Compound & Method & Mass enhancement in the Gutzwiller approximation & Gutzwiller linear specific-heat coefficient γ per f.u. [mJ/(mol K²)] & Gutzwiller rms local moment √⟨m_z²⟩ at the most magnetic site [Bohr magnetons] & experiment \\
\hline
rhombohedral perovskite LaNiO3 & PBEsol+Gutzwiller & 1.22 & 5.2 & 1.22 & Sommerfeld coefficient 11.7 mJ/(mol K²) (on a single crystal) \\